crystal  space group  case  observed  theory  volume [Å³/atom]
NiAs-type PtSn  P63/mmc  +0.75% biaxial strain in the (0001) plane  unstrained PtSn (P63/mmc): volume = 19.78 Å³/atom (diffraction)  HSE06  20.4
tetragonal Y2MgZr  P4/mmm  -  -  r2SCAN  28.1
RbNbO2F2  Pc  -  -  r2SCAN  15.9
La2Ni2O5  C2/c  -  -  r²SCAN+U  12.7
tetragonal Ga4PAs2Sb  I-4  -  -  GFN1-xTB (tight binding)  24.7
tetragonal LaAu2Cd9  I41/amd  -  -  r2SCAN  21.7
Zr5In  Cmmm  -  -  SOGGA11  23.3
tetragonal NaMgTl  P4/nmm  -  -  r2SCAN  27.1
tetragonal Rb2NbO3F  I4mm  -  -  SevenNet-0 (machine-learned potential)  17.3
orthorhombic Sm3GaS6  Cmc21  -  -  r2SCAN  24.1
cubic Cs2NaIrF6  Fm-3m  -  -  r2SCAN  16.7
cubic Mn2MoIn  Fm-3m  -  -  PBEsol  13.9
Ta5W4Fe  P4/mmm  -  -  r2SCAN  16.4
hexagonal CuBiO2  P63/mmc  -  -  HSE06  17.2
tetragonal Ba2PdPt4In3  P-4m2  -  -  r2SCAN  23.6
triclinic Fe5W(PO4)6  P1  -  -  r²SCAN+U  12.3